Calculated properties

- Ca$_7$Mg [Fm-3m]: DFT (r2SCAN) calculated energy band gap 0.00 eV
- Mg$_3$Be$_2$(CN$_2$)$_5$ [C2/m]: DFT (r2SCAN) calculated energy band gap 1.28 eV
- VTi$_2$Si$_3$C$_6$ [P3m1], uniaxial strain ∥ [11-20]: +2%: hybrid DFT (HSE06) calculated energy band gap 0.00 eV
- Rb$_2$PuO$_2$Cl$_4$ [C2/m]: r2SCAN+rVV10 calculated energy band gap 1.28 eV
- Ga2AlN3 [Imm2]: AM05 calculated energy band gap 2.50 eV [experimental value: Ga2AlN3 (alloy, P63mc): band gap 4.09 eV (film, photoluminescence peak)]
- LaCuTa2O7Br [P4/mmm]: hybrid DFT (HSE06) calculated energy band gap 2.13 eV
- MgV$_5$O$_{10}$ [P1]: hybrid DFT (HSE06) calculated energy band gap 1.70 eV
- Sr$_6$N$_2$Te$_3$ [R-3c]: hybrid DFT (HSE06) calculated energy band gap 2.50 eV
- potassium pyrovanadate (K$_4$V$_2$O$_7$) [C2/m]: hybrid DFT (HSE06) calculated energy band gap 5.07 eV
- CuIn$_{0.75}$B$_{0.25}$S$_2$ [I-42d], random substitutional alloy: hybrid DFT (HSE06) calculated energy band gap 1.60 eV
- ScRhZn$_4$ [F-43m], uniaxial strain ∥ [001]: +2.4%: hybrid DFT (HSE06) calculated energy band gap 0.43 eV
- LiLuMg$_{18}$Se$_{16}$S$_4$ [P4/m]: hybrid DFT (HSE06) calculated energy band gap 2.72 eV